[r2SCAN + SOC] ordered Hg₀.₅Zn₀.₅Se (space group #122), electrons as charge carriers (remark: The undoped crystal's own electrons and holes change the coefficient by 10 μV/K or more up to 10¹⁸ per cm³ at 900 K, and the second set's often at heavier doping and lower temperature too. Those values hang on the gap, and on giving electrons and holes the same relaxation time. r2SCAN usually makes a gap too narrow. HSE06 gives these bands a gap of 0.92 eV): maximum power factor divided by relaxation time at 300 K = 0.82 ×10¹⁰ W/(m K² s), maximum power factor divided by relaxation time at 600 K = 2.3 ×10¹⁰ W/(m K² s), maximum power factor divided by relaxation time at 900 K = 4.4 ×10¹⁰ W/(m K² s)
[r²SCAN] Ca2Ni5Sb3 (space group Cmc21): avg. Bader charge (Ca) = 1.36 e, avg. Bader charge (Ni) = -0.28 e, avg. Bader charge (Sb) = -0.44 e
[r²SCAN] Ga₂SiO₄F₂ (space group #62): O 2p orbital occupancy per atom = 5.0, occupied O 2p band centre relative to the VBM = -2.53 eV, F 2p orbital occupancy per atom = 5.5, occupied F 2p band centre relative to the VBM = -3.25 eV
[r²SCAN] rock salt lithium bromide: ε_inf = 3.22, lattice contribution to the static dielectric constant = 11.1, refr. index = 1.79, birefringence = 0.000, reflectance in the transparent region below the gap = 0.081, clamped-ion polarisability = 4.17 Å³ per formula unit; vs expt.: electronic permittivity 3.17, refractive index 1.784 (NaCl type, at 589 nm, 291 K)
[r²SCAN] CeSc3Ru3 (space group R3m): partial DOS of Ce 5d states at EF per eV and Ce atom = 0.30, partial DOS of Ce 4f states at EF per eV and Ce atom = 0.37, partial DOS of Sc 3d states at EF per eV and Sc atom = 0.41, partial DOS of Ru 4d states at EF per eV and Ru atom = 0.19
[GGA-PBEsol] Ag₂PdY₃ (space group #123): lowest zone-centre optic mode frequency (negative when imaginary) = 59.77 cm⁻¹
[r²SCAN] BaZnV2O7 (space group P21/c): u_rms(Ba) along a at 298 K = 0.136 Å, b-axis RMS displacement of Ba at 298 K = 0.095 Å, Ba c-axis RMS displacement at 298 K = 0.110 Å, u_rms(Zn) along a at 298 K = 0.103 Å, b-axis RMS displacement of Zn at 298 K = 0.112 Å, Zn c-axis RMS displacement at 298 K = 0.105 Å
[r2SCAN+rVV10 with HSE06 band edges] orthorhombic GeSe(100) on a X₁-La₂SiO₅(100) substrate: valence-band edge of GeSe above that of La₂SiO₅ = 2.76 eV, conduction-band edge of GeSe above that of La₂SiO₅ = -2.15 eV
[r²SCAN] Sn₂GaPd₃ (space group #63): ωp = 5.97 eV, Fermi velocity vF (rms) = 8.57 ×10⁵ m/s, ρ0 × λ = 12.7 ×10⁻¹⁶ Ω m², lowest free-carrier plasma energy = 5.44 eV, maximum Drude plasma frequency = 6.24 eV, ρλ product along the best axis = 12.2 ×10⁻¹⁶ Ω m²
[r2SCAN + SOC] LiAlSe₂ (lithium aluminum diselenide) (space group #33), p-type conduction: maximum PF/τ at 300 K with a Seebeck coefficient of at least 100 μV/K in magnitude = 6.5 ×10¹⁰ W/(m K² s)
[r2SCAN+D4] Pt₆SbAsTe₂ (space group #11): enthalpy of formation = -0.30 eV atom⁻¹
[r²SCAN] RhKGeS₄ (space group #74), same cell size and shape as AgRhGeS₄: ⟨dNN⟩ = 2.360 Å, mean K-site bond distance (CN = 4) = 2.565 Å
[r2SCAN+U shifted to the HSE06 gap] Ca2CoIrO6 (space group P21/c): calculated onset–gap separation (E_onset − E_gap) = 0.04 eV, photon energy hν at the 10 per micron onset of direct absorption = 1.63 eV, α_direct at λ = 589 nm = 40 per μm, ideal solar cell efficiency η (thickness L = 0.5 μm, direct absorption) = 30.6 %
[PBEsol + SOC] CuZr₂Sb₃ (space group #115): Tc assuming an effective Coulomb repulsion μ* of 0.10 = 0.83 K, Tc assuming an effective Coulomb repulsion μ* of 0.16 = 0.15 K
[r²SCAN] K2Ge(IO3)6 (space group R-3): rms vibrational amplitude of potassium along a single axis at T = 298 K = 0.138 Å, rms vibrational amplitude of germanium along a single axis at T = 298 K = 0.089 Å, rms vibrational amplitude of iodine along a single axis at T = 298 K = 0.091 Å, rms vibrational amplitude of oxygen along a single axis at T = 298 K = 0.121 Å
[r2SCAN with HSE06 band edges] BeCu₂SiS₄ (space group #121), missing Si atom (remark: further charges may be stable): E(3-/4-) - E_VBM = 2.45 eV, E_CBM - E(3-/4-) = 0.26 eV
[r2SCAN+U] Pt₃CoO₆ (space group #65): net magnetic moment μ = 0.00 μB/atom
[HSE] Ba2MgV2Si4O14 (space group P1): calculated smallest direct band-gap energy Eg,dir = 2.55 eV
[HSE] BaSbTeO6 (space group P312): calculated smallest direct band-gap energy Eg,dir = 3.31 eV
[r²SCAN] Au₃LaSi₂ (space group #12): volume = 19.7 A^3/atom
[r2SCAN+U] VPO₅H (space group #2): EFG tensor eigenvalue Vzz for H = 3.63 ×10²¹ V/m², quadrupole asymmetry parameter for hydrogen = 0.11, size of the H NMR quadrupolar coupling CQ = 0.251 MHz, max. NQR freq. (H) = 0.195 MHz, EFG tensor eigenvalue Vzz for P = -0.95 ×10²¹ V/m², quadrupole asymmetry parameter for phosphorus = 0.61
[a Pourbaix diagram (r2SCAN, with tabulated energies of ions and oxides)] Ir₁₆Sr₇LiO₄₈ (space group #8), pH: 7: thermodynamic driving force for aqueous decomposition at pH 7 and a potential of 1.23 V = 0.15 eV atom⁻¹, fraction of atoms, not counting oxygen and hydrogen, that pass into solution or the gas phase at pH 7 and a potential of 1.23 V = 33 %, volume ratio of oxygen-containing solid products to the parent phase at pH 7 and 1.23 V = 0.5
[r2SCAN+rVV10] YLaSb (space group #139): EFG tensor eigenvalue Vzz for Sb = -0.68 ×10²¹ V/m², quadrupole asymmetry parameter for antimony = 0.00, size of the Sb NMR quadrupolar coupling CQ = 8.92 MHz, max. NQR freq. (Sb) = 2.68 MHz
[r²SCAN] SrAs₂O₆ (space group #12): mean As-site bond distance (CN = 5) = 1.838 Å
[HSE] Mo₁₀Ag₆O₃₃ (space group #2), Ag self-interstitial (remark: further charges may be stable): E(+/0) - E_VBM = 2.58 eV, E_CBM - E(+/0) = 0.54 eV
[PET-OMat-S (machine-learned potential)] PdRuLa₂ (space group #38) (remark: without LO-TO splitting): top zone-centre optical mode = 133 cm⁻¹
[r2SCAN+U+rVV10 shifted to the HSE06 gap] MnHg₃Br₈ (space group #166): RI at 589 nm (polarization ⊥ c) = 2.26, refractive index along the c axis at 589 nm = 2.21
[r2SCAN+rVV10 with HSE06 band edges] rhombohedral AlF₃(011̄2) on a tetragonal MgF₂(100) substrate: valence-band edge of AlF₃ above that of MgF₂ = -0.000267 eV, conduction-band edge of AlF₃ above that of MgF₂ = 1.11 eV
[r²SCAN] Zr₄C₃ (space group #12): volume = 14.9 A^3/atom
[r²SCAN] CdCu₂GeSeS₃ (space group #8): largest thickness-shear coupling k² = 1.6 %, maximum e31,f = 0.23 C/m², (e31,f²/ε)_max = 0.5 GPa
[GW (G0W0 from r2SCAN)] MoSr₃O₆ (space group #14): calculated smallest direct band-gap energy Eg,dir = 4.35 eV, Z_VBM = 0.73, quasiparticle weight at the conduction band minimum = 0.78, calculated band gap with SOC = 4.18 eV, calculated Eg^dir (with SOC) = 4.35 eV
[r²SCAN] Ti2CrNiRh2Al2 (space group P-4m2): EFG tensor eigenvalue Vzz for Ti = -0.22 ×10²¹ V/m², quadrupole asymmetry parameter for titanium = 0.27, size of the Ti NMR quadrupolar coupling CQ = 1.34 MHz, max. NQR freq. (Ti) = 0.284 MHz, EFG tensor eigenvalue Vzz for Cr = 0.38 ×10²¹ V/m², quadrupole asymmetry parameter for chromium = 0.00